With r2SCAN+rVV10, we obtain for KLiCdSe<sub>2</sub> [P3m1, trigonal] a mass density of 4.08 g cm⁻³ and an E<sub>coh</sub> of 3.04 eV/atom. Calculations on KNb<sub>3</sub>O<sub>7</sub> [Pmmm, orthorhombic] with GGA-PBEsol yield a net spin moment of 0.0 Bohr magnetons per atom. Calculations on half-Heusler LiGaSi (on the lattice of LiAlSi) with HSE06 hybrid DFT yield a calculated smallest direct gap of 1.690 eV. Calculations on Pd<sub>6</sub>AuBi [P4/mmm, tetragonal] with r2SCAN+rVV10 yield a net spin moment of 0.0 Bohr magnetons per atom. Calculations on lead chlorobromide [Pnma, orthorhombic] with r2SCAN+rVV10 yield a mass density of 6.58 g cm⁻³, an E<sub>hull</sub> (compound itself excluded from the hull) of -18 meV per atom and an E<sub>coh</sub> of 3.24 eV/atom. Calculations on Cu<sub>6</sub>Hg<sub>3</sub>As<sub>4</sub>S<sub>12</sub> [R3, rhombohedral] (+0.5% uniaxial strain along [0001]) with GGA-PBE yield an E<sub>strain</sub> of 0.101 meV per atom and a longitudinal stress in uniaxial tension (+) or compression (−) of 0.375 GPa. With r2SCAN+D4, we obtain for trifluoroborane [P2<sub>1</sub>2<sub>1</sub>2<sub>1</sub>, orthorhombic] an E<sub>hull</sub> (compound itself excluded from the hull) of -554 meV per atom. With r2SCAN+rVV10, we obtain for Na2CuAuBr6 [Cm] (remark: the magnetic order is undecided) a net spin moment of 0.0 Bohr magnetons per atom. With GGA-PBE, we obtain for Cr<sub>8</sub>NiZn [P4mm, tetragonal] (no spin) an atomic volume of 12 Å3/atom. With r2SCAN meta-GGA, we obtain for AcSI [P21/c] a formation energy from the elements of -2.3 eV/atom. Calculations on PuGa<sub>2</sub>Al<sub>2</sub> [I4/mmm, tetragonal] with GGA-PBE yield a mass density of 7.51 g cm⁻³, an E<sub>hull</sub> (compound itself excluded from the hull) of 6 meV per atom, an E<sub>coh</sub> of 3.40 eV/atom and a DOS at the Fermi level of 1.41 per eV per atom. Calculations on hcp cobalt [P6<sub>3</sub>/mmc, hexagonal] with r2SCAN meta-GGA yield a mass density of 9.21 g cm⁻³, an E<sub>coh</sub> of 4.70 eV/atom and a DOS at the Fermi level of 0.786 per eV per atom. As measured, it has a density of 8800 kg/m³ (ε, hexagonal) and a cohesive energy of 424.7 kJ/mol (298 K). Calculations on LiCr<sub>2</sub>F<sub>6</sub> [P1, triclinic] with r2SCAN+U fit to orders yield a spin-wave bandwidth (total-energy mapping method) of 20 meV, a Weiss constant from a fit to ordered spin states of 64 K and a spin stiffness D (fit to magnetic orderings) of 14 meV Å². With HSE06@PBE, we obtain for ordered Cd<sub>0.5</sub>Zn<sub>0.5</sub>S [R3m, rhombohedral] a calculated smallest direct gap of 2.222 eV. Calculations on Li<sub>3</sub>DyS<sub>3</sub> [P-31m, trigonal] with r2SCAN meta-GGA (remark: 4f moments left out) yield a net spin moment of 0.0 Bohr magnetons per atom. Calculations on copper mercury iodide [I-42m, tetragonal] with r2SCAN+rVV10 yield a formation energy from the elements of -0.2 eV/atom. Calculations on Lu2TaO4(AsO4) [I-4] with r2SCAN meta-GGA yield a mass density of 8.72 g cm⁻³ and an E<sub>coh</sub> of 6.52 eV/atom. Calculations on B2 cesium bromide (at 2 GPa) with PET-OMAD-S (machine-learned potential) (remark: without LO-TO splitting) yield a highest optical phonon frequency at Γ of 89 cm⁻¹. When CsBr (Pm-3m) at ambient pressure is measured, the highest zone-centre phonon is 76.39 cm⁻¹ (measured phonon dispersion). With PBE+U, we obtain for Y<sub>2</sub>NiSi<sub>4</sub>O<sub>12</sub> [C2/m, monoclinic] a largest local magnetic moment (spin contribution) of 1.820 μB. With r2SCAN+rVV10, we obtain for Ag2PdF6 [P-31m] a mass density of 5.78 g cm⁻³, an E<sub>hull</sub> (compound itself excluded from the hull) of -37 meV per atom and an E<sub>coh</sub> of 3.23 eV/atom. Calculations on SrMg<sub>2</sub>Cd [Cmcm, orthorhombic] with r2SCAN, for the best-conducting or the mean polarisation yield a first plasmon energy E<sub>p</sub> (best-conducting or mean polarisation) of 8.89 eV. Calculations on Ba<sub>2</sub>GeS<sub>4</sub> [Pnma, orthorhombic] with r2SCAN meta-GGA yield a clamped-ion dielectric permittivity ε(∞) of 4.94. Calculations on MnCu<sub>4</sub>In [P6<sub>3</sub>mc, hexagonal] (transition: Curie) with PBE force theorem, mean field yield a Curie temperature T<sub>C</sub> in the mean-field approximation (force theorem) of 127 K. Calculations on RhAsS [P2<sub>1</sub>3, cubic] with r2SCAN meta-GGA yield a calculated energy band gap of 1.4 eV. Experiment gives RhAsS (phase not stated) a band gap of 1.2 eV.